Calculated properties

compound; symmetry; theory; result; experimental value
CaIrF6; C2/m, #12; DFT-r2SCAN; calculated lowest direct bandgap 0.56 eV; -
Cs2BeO2; C2/m, #12; DFT-HSE06; "calculated lowest direct bandgap 3.92 eV; calculated E_g (with SOC) 3.83 eV"; -
barium magnesium tantalum oxide; P63/mmc, #194; DFT-HSE06; "calculated lowest direct bandgap 5.18 eV; ρ_calc 7.31 g cm⁻³; signed distance to the hull of all other phases (positive above) 26 meV/atom"; Ba3MgTa2O9 (1:2 ordered hexagonal perovskite, P-3m1): density 7.636 g/cm³ (theoretical density from lattice parameters)
In2SbAs; P-4m2; HSEsol; "calculated lowest direct bandgap 0.14 eV; calculated E_g (with SOC) 0.00 eV; ρ_calc 5.76 g cm⁻³; signed distance to the hull of all other phases (positive above) 25 meV/atom"; InAs0.50Sb0.50 (alloy, zinc blende, F-43m): band gap 0.11 eV (film, 5 K, magneto-infrared transmission)
wurtz-kesterite Ag2CdSnS4; -; DFT-HSE06; "calculated lowest direct bandgap 1.58 eV; calculated E_g (with SOC) 1.57 eV; calculated smallest direct gap including spin–orbit coupling (SOC) 1.57 eV"; -
KY2CuS4; Cmcm, #63; DFT-HSE06; "calculated lowest direct bandgap 2.08 eV; calculated E_g (with SOC) 1.93 eV"; -
KBeCl3; C2/m, #12; DFT-HSE06; "calculated lowest direct bandgap 7.33 eV; calculated E_g (with SOC) 7.23 eV"; -
Tl4InCl5; I4, #79; r2SCAN+rVV10; "calculated lowest direct bandgap 2.39 eV; calculated E_g (with SOC) 2.22 eV"; -